First-principles data

Formula	Symmetry	System	Method	Atomic volume [A^3/atom]	experimental value
Co2Al2Ge	C2/m	-	DFT (r2SCAN)	13.2	-
CaNiCoC₂	I4̄m2	-	PET-OMat-S (machine-learned potential)	11.6	-
ordered W₀.₅Mo₀.₅O₃	Amm2	-	DFT (r2SCAN)	14.1	-
BaCoCuP2	I-4m2	-	r2SCAN+rVV10	18.4	-
Fe5Be2Si	I4/mcm	-	DFT (r2SCAN)	10.5	-
Ba₆Ag₅In	Immm	-	DFT (r2SCAN)	34.9	-
SrCa2Po3	Immm	-	r2SCAN+rVV10	36.1	-
Y₆Si₂Se₃S	C2/m	-	DFT (r2SCAN)	24.1	-
MgCa₂F₆	P3̄1m	-3% uniaxial strain parallel to [0001]	PET-OMat-S (machine-learned potential)	13.8	-
BeCa₃O₄	I4̄2m	-	DFT (LDA)	12.3	-
Ti3Ir2PdGaAl2	Amm2	-	LAK	15.6	-
vanadium(IV) oxide	Cmcm	-	DFT-PBEsol	11.5	VO2 (P21/c): volume 9.84 Å³/atom (diffraction)
WPdNi	Cmcm	-	r2SCAN-L	13.7	-
In₄AlP₂Sb₃	Imm2	-	DFT (r2SCAN)	29.9	-
Sr4Bi2O	I4/mmm	-	r2SCAN+rVV10	31.2	-
C₂₈H₂₄N₄O₁₄S₆	P1̄	-	r2SCAN+rVV10	10.3	-